HSE06 gives RuO2 (space group C2/m) a calculated Eg of 0.83 eV. In experiments on RuO2 (P42/mnm), the band gap is 0 eV (a metal, no gap). AM05 predicts that TaNbAsP (space group Cm) (1 + 1 superlattice) has a calculated Eg of 0.00 eV.